First-principles data

Compound & Symmetry & Case & Functional & Remark & Result & expt. \\
\hline
interface between Ag(001) and MoB$_{2}$(10$\bar{1}$4) (rhombohedral MoB$_{2}$ type) & - & - & r2SCAN+rVV10 & - & interfacial work of separation 2.43 J m-2; work of adhesion (lesser of the work of separation and twice the metal surface energy) 2.43 J m-2; wetting angle θ 28 °; interfacial separation 2.00 Å & - \\
NpP$_{2}$O$_{6}$F$_{2}$ & C2/m & - & hybrid DFT (HSE06) & - & calculated monolayer bandgap E$_{g}$ 3.71 eV & - \\
Ga$_{2}$Ni$_{4}$ZrHf$_{3}$Sb$_{2}$ & C2 & +1.2% strain applied along the [001] axis & DFT (PBEsol) & - & strain energy 1.605 meV atom⁻¹; uniaxial stress (+ tensile, − compressive) 2.532 GPa & - \\
Ni & Fm-3m & -0.75% uniaxial strain along [111] & DFT (LDA) & - & near-Fermi-level density of states (DOS, window half-width ≈ 0.2 eV) 1.752 states/eV per atom; mean carrier speed at the Fermi energy 2.729 10⁵ m/s; DOS spin polarization near E$_{F}$ -78.89 %; largest local magnetic moment (spin contribution) 0.601 μ_B & unstrained Ni (Fm-3m): ordered moment 0.62 μB (for Ni, neutron scattering) \\
calcium magnesium sulfide (CaMg$_{5}$S$_{6}$) & C2/m & - & DFT (r2SCAN) & - & per-axis rms displacement of Ca atoms from equilibrium at 298 K 0.084 Å; per-axis rms displacement of Mg atoms from equilibrium at 298 K 0.098 Å; per-axis rms displacement of S atoms from equilibrium at 298 K 0.083 Å & - \\
zircon-type yttrium arsenate & I4$_{1}$/amd & interstitial O & r2SCAN with HSE06 band edges & - & E(-/2-) - E$_{VBM}$ 3.35 eV; E$_{CBM}$ - E(-/2-) 2.76 eV & - \\
potassium lithium neptunium fluoride (KLiNpF$_{6}$) & P$\bar{3}$1c & - & hybrid DFT (HSE06) & - & calculated minimum direct energy gap 4.21 eV & - \\
intermetallic TiRuPtCu & Pmmm & - & DFT (r2SCAN) & - & CIELAB lightness L* 85; colour parameter a* -2; colour coordinate b* -1; C*$_{ab}$ 2 & - \\
intermetallic Sc$_{4}$TcTl$_{3}$ & P4/mmm & - & DFT (r2SCAN) & - & calculated band gap with SOC 0.00 eV & - \\
D019 Co$_{3}$W & P6$_{3}$/mmc & -2% strain applied along the [0001] axis & PET-OMat-S (machine-learned potential) & - & lowest zone-center optical phonon frequency (negative if imaginary) 108.5 cm⁻¹ & - \\
intermetallic HfTiRh$_{2}$ & P4/mmm & - & DFT (r2SCAN) & - & spin polarization P at the Fermi energy 15 % & - \\
silver uranium iodide (AgUI$_{6}$) & P$\bar{3}$1m & - & r2SCAN+rVV10 & - & magnitude of m$_{s}$(U) with SOC 1.31 μ_B & - \\
alpha-tin monoxide & P4/nmm & Sn vacancy defect next to a Sn vacancy defect & hybrid DFT (HSE06) & the host may rearrange around v_Sn–v_Sn(-2); shallow levels aren't counted & q$_{max}$ (most positive stable charge) -2 e & - \\
Ni3Fe(PO4)4 & Pm & - & r2SCAN+U & - & magnetization 0.36 T; spin polarization P at the Fermi energy 99 % & - \\
Ba$_{7}$AgB$_{6}$O$_{18}$ & P$\bar{1}$ & - & r2SCAN shifted to the HSE06 gap & - & RI (long-wavelength limit) 3.21; electronic contribution to the dielectric constant 10.3; refractive index n (λ = 589 nm) 1.99; zero-frequency electronic birefringence Δn(0) 1.921; birefringence Δn at 589 nm 0.955; threshold energy for direct absorption of 1 per micrometer 0.38 eV & - \\
Ga$_{2}$MgSiN$_{4}$ & I$\bar{4}$2m & substitutional Zn impurity at the Ga site, growth conditions most conducive to defect formation & r2SCAN with HSE06 band edges & further charges may be stable & defect formation energy of the 0 charge state for E$_{F}$ at the valence band edge 2.43 eV; defect formation energy of the -1 charge state for E$_{F}$ at the valence band edge 3.38 eV & - \\
lead manganese iodide (Pb$_{2}$MnI$_{6}$) & P$\bar{3}$1m & - & hybrid DFT (HSE06) & - & calculated minimum direct energy gap 3.24 eV; calculated band gap with SOC 2.54 eV & - \\
RuAsTe & P2$_{1}$/c & applied [100]–[010] shear of +1.8% & hybrid DFT (HSE06) & - & calculated E$_{g}$ 1.69 eV & - \\
Rb$_{2}$Cu(H$_{2}$P$_{2}$O$_{7}$)$_{2}$·2H$_{2}$O & P$\bar{1}$ & - & DFT (r2SCAN) & - & d$_{NN}$(H–O) 0.97 Å; d$_{NN}$(P–O) 1.50 Å; d$_{NN}$(Cu–O) 1.96 Å; d$_{NN}$(Rb–O) 2.95 Å & - \\
sodium copper selenide (NaCuSe) & P4/nmm & - & DFT (r2SCAN) & - & d$_{NN}$(Cu–Se) 2.53 Å; d$_{NN}$(Na–Se) 2.97 Å & - \\
cesium lithium arsenide (CsLi$_{2}$As) & Pmmn & - & r2SCAN+rVV10 shifted to the HSE06 gap & - & calculated onset–gap separation (E$_{onset}$ − E$_{gap}$) 0.59 eV; threshold energy for direct absorption of 10 per micrometer 2.52 eV; direct-transition absorption coefficient α(589 nm) 1.8 per μm; theoretical maximum power conversion efficiency of a 0.5 μm thick solar cell from direct absorption 18.2 % & - \\
AgCsGeF$_{6}$ & P312 & - & PET-MAD-S 1.6 (machine-learned potential) & - & compression modulus 27 GPa & - \\
barium manganese fluoride (BaMnF$_{6}$) & R$\bar{3}$m & - & r2SCAN+U & - & electric field gradient (EFG) V$_{zz}$ at barium nuclei 1.38 ×10²¹ V/m²; Ba quadrupolar asymmetry parameter η$_{Q}$ 0.00; unsigned quadrupole coupling constant (QCC) of Ba 7.85 MHz; highest pure quadrupole resonance frequency of barium 3.92 MHz; electric field gradient (EFG) V$_{zz}$ at manganese nuclei -0.39 ×10²¹ V/m²; Mn quadrupolar asymmetry parameter η$_{Q}$ 0.00 & - \\
t-ZrO$_{2}$(001) with a fcc Co(100) overlayer & - & - & r2SCAN+rVV10 & - & closest atomic contact across the interface 2.03 Å; interfacial dipole energy -0.159 eV & - \\
zirconium titanium vanadium oxide (ZrTiVO) & Immm & - & DFT (r2SCAN) & - & E$_{form}$ -1.36 eV atom⁻¹ & - \\
C$_{2}$H$_{5}$NaO$_{6}$P$_{2}$Zn & P2$_{1}$/c & - & r2SCAN+rVV10 & - & compression modulus 36 GPa & - \\
TlLuSe2 & R-3m & (01-12) surface, ending in Se over TlLu & r2SCAN+rVV10 & - & surface energy σ 0.71 J m-2 & - \\
magnesium hafnium antimonide (MgHfSb) & P4/nmm & - & DFT (r2SCAN) & - & compression modulus 79 GPa & - \\
WTa$_{2}$CN$_{2}$ & P3m1 & neutral N vacancy defect (next to 6 Ta), supercell of 24 atoms & r2SCAN+rVV10 & - & near-Fermi-level density of states (DOS, window half-width ≈ 0.4 eV) 0.228 states/eV per atom & - \\
Ba$_{3}$PN & Pmc2$_{1}$ & - & r2SCAN+rVV10 & - & elastic constant C$_{11}$ 66.1 GPa; elastic constant C$_{12}$ 29.1 GPa; elastic constant C$_{13}$ 40.5 GPa; elastic constant C$_{22}$ 32.0 GPa; elastic constant C$_{23}$ 20.3 GPa; elastic constant C$_{33}$ 40.4 GPa & - \\
AlZnAsSe & R3m & - & DFT (r2SCAN) & - & maximum Pockels coefficient r$_{max}$ 2.24 pm/V; maximum electro-optic figure of merit n³r 43.9 pm/V; largest n³r divided by the dielectric constant along the field 4.41 pm/V & - \\
HCdOF & Pnma & - & HSE06+BSE & - & electron–hole binding energy of the lowest direct excitonic state 0.723 eV; first bright exciton energy E$_{X}$ 3.053 eV; index of refraction n at a wavelength of 589 nm accounting for electron-hole attraction 1.719 & - \\